First-principles data

According to DFT-r2SCAN, K2CaH3F (space group Immm) has a calculated smallest valence-to-conduction band separation at the same k-point of 3.84 eV.
According to rVV10, AgSb2F12 (space group P-1) has a volume of 14 Å3/atom. Experiment gives AgSb2F12 (P-1) a volume of 14.65 Å³/atom (diffraction).